DFT results

We ran revPBE on ZrSiC2 (P63mc) and found that its calculated smallest direct gap is 0.948 eV.
We ran r²SCAN on orthorhombic AlGaGd (Pnma, #62) and found that its energy of formation is -0.64 eV per atom.
When alpha-thorium(IV) chloride is calculated with r²SCAN+rVV10, the density is 4.70 g/cm³, the energy above competing phases is -365 meV/atom and the cohesive energy is 4.91 eV/atom. In the lab, it shows a density of 4.64 g/cm³ (tetragonal). In the lab, ThCl4 (I41/amd) shows a cohesive energy of 4.75 eV per atom (heats of formation).
When orthorhombic V$_{3}$AsN (Cmcm, #63) is calculated with r²SCAN, the density is 6.62 g/cm³, the energy above competing phases is 61 meV/atom, the cohesive energy is 5.19 eV/atom and the states at Fermi level is 0.60 per eV per atom.
When the (001) surface of pyrite-type SnO2 (Pa-3) (5.2 Å film) is calculated with PBE, the mean distance to the nearest neighbour is 2.030 Å, the distance between the film's outermost nuclei is 4.256 Å and the shortest distance between two atoms is 1.990 Å.
We ran HSE06@PBE on rock-salt cesium fluoride (Fm$\bar{3}$m, #225) and found that its calculated band gap is 7.50 eV. When CsF (Fm-3m) is measured, the band gap is 10.0 eV.
When AlB2-type lutetium diboride is calculated with PBE, the density is 9.75 g/cm³, the energy above competing phases is -151 meV/atom, the cohesive energy is 6.24 eV/atom and the states at Fermi level is 0.29 per eV per atom. Measurements on LuB2 (P6/mmm) find a density of 9.76 g/cm³ (hexagonal).
We ran HSE06 on Na2CuBN2 (I4/mmm) and found that its calculated least direct gap is 2.87 eV, its density is 2.99 g/cm³ and its energy above competing phases is 110 meV/atom.
We ran PBE on rhombohedral NaF$_{3}$ (R$\bar{3}$m, #166) and found that its shear modulus is 4.6 GPa and its Young's modulus is 13 GPa.
When orthorhombic MnWSi (Cmcm, #63) is calculated with r²SCAN, the calculated band gap is 0.00 eV.
We ran r²SCANh on trigonal GaCaGeH (P3m1, #156) and found that its calculated band gap is 1.12 eV.
When tetragonal In$_{4}$Au$_{3}$La (P4/mmm, #123) (element: La) is calculated with r²SCAN, harmonic, the root-mean-square displacement of La along one axis at 298 K by r2SCAN is 0.120 Å.
We ran PET-OMat-S+D3(BJ) (machine-learned potential) on brucite (MgH$_{2}$O$_{2}$) and found that its volume is 7.9 Å³ per atom. Measurements on it find a volume of 8.20 Å³/atom (diffraction).
We ran r²SCAN on PbSb2O6-type calcium metaantimonate and found that its volume is 13.4 Å³ per atom. Measurements on CaSb2O6 (P-31m) find a volume of 13.27 Å³/atom (294 K, diffraction).
We ran PBE on NdPd2O4 (I41/a) (remark: 4f moments left out) and found that its magnetisation is 0.03 T, its size of the spin polarisation at Fermi level is 15 % and its lead of parallel spins over the best other order is 1 meV per magnetic atom.
We ran r²SCAN on monoclinic lithium manganese(III) oxide (C2/m, #12) and found that its density is 4.26 g/cm³, its energy above competing phases is 8 meV/atom and its cohesive energy is 4.81 eV/atom. Experimentally, LiMnO2 (orthorhombic, Pmmn) has a density of 4.2 g/cm³.
When Na2MoO4 (Fd-3m) is calculated with PBE, the calculated band gap is 4.36 eV. Measurements on Na2MoO4 (Fd-3m) find an optical gap of 4.57 eV (absorption edge from [F(R)hv]^2 plot, UV-Vis diffuse reflectance).
When trigonal AuAsTe$_{2}$ (P3m1, #156) is calculated with HSE06, the calculated band gap is 0.34 eV.
We ran linear response in PBEsol on cubic Zn$_{4}$ScY$_{3}$ (Im$\bar{3}$m, #229) and found that its electron-phonon coupling λ is 0.70.
When the (110) surface of thortveitite-type magnesium pyroarsenate (film thickness 5.1 Å) is calculated with SevenNet-0 (machine-learned potential) (remark: doubtful: the cells may differ in a second way, such as a distortion that only some of them made, so their differences needn't come from the stated change), the surface energy is 0.58 J/m².
When tetragonal Ir$_{3}$Ni (P4/mmm, #123) is calculated with PET-OMat-S (machine-learned potential), the lowest optical phonon at the zone centre (negative if imaginary) is 99.59 cm⁻¹.
We ran r²SCAN on monoclinic Rh$_{4}$Cu$_{3}$O$_{8}$ (C2/m, #12) and found that its energy of formation is -0.78 eV per atom.
When LuBO3 (Cm) is calculated with PBE, the calculated band gap is 5.28 eV.
We ran r²SCAN on GaCr2TaO8 (Cmmm) and found that its net moment is 0.33 μB per atom.
When rhombohedral tin hypothiodiphosphate (R$\bar{3}$, #148) is calculated with r²SCAN+rVV10, the density-of-states mass of the electrons is 4.25 mₑ, the electron mass in the lightest direction is 0.65 mₑ, the electrons' distance to the next band at their edge is 0.99 eV, the density-of-states mass of the holes is 2.94 mₑ, the hole mass in the lightest direction is 0.71 mₑ and the hole mass in the heaviest direction is 1.11 mₑ.
We ran r²SCAN+rVV10 on orthorhombic ZnPtLu (Pnma, #62) and found that its width of the hyperbolic range of photon energy is 0.00 eV, its chroma C* is 4, its lightness L* is 77, its redness a* is 3, its yellowness b* is 2 and its least plasma energy over polarisations is 3.24 eV.
We ran r²SCAN+D3 on tetragonal IrBaN (P4$_{2}$/mmc, #131) and found that its density is 9.29 g/cm³, its energy above competing phases is -105 meV/atom and its states at Fermi level is 0.33 per eV per atom.
We ran r²SCAN+rVV10 on RbNi3Te3 (Fmmm) and found that its density is 5.92 g/cm³, its energy above competing phases is 32 meV/atom, its cohesive energy is 3.68 eV/atom and its states at Fermi level is 0.36 per eV per atom.
We ran r²SCAN on tetragonal Mn$_{2}$LiP$_{2}$ (P$\bar{4}$m2, #115) and found that its volume is 17.9 Å³ per atom.
When rhombohedral Ca$_{2}$C$_{6}$S (R$\bar{3}$m, #166) is calculated with r²SCAN+rVV10, the density is 2.55 g/cm³ and the energy above competing phases is 10 meV/atom.
When orthorhombic TaBP (Pnma, #62) is calculated with PBE, the density is 9.47 g/cm³, the energy above competing phases is 337 meV/atom, the cohesive energy is 6.37 eV/atom and the states at Fermi level is 0.47 per eV per atom.
We ran MACE-MPA-0 (machine-learned potential) on monoclinic NbTaCN (Cm, #8) and found that its shear modulus (Hill average) is 106.8 GPa, its Young's modulus (Hill average) is 287.6 GPa, its Poisson's ratio (Hill average) is 0.347, its longitudinal speed of sound in a polycrystal is 6.437 km/s, its transverse speed of sound in a polycrystal is 3.113 km/s and its elastic Debye temperature is 464.2 K.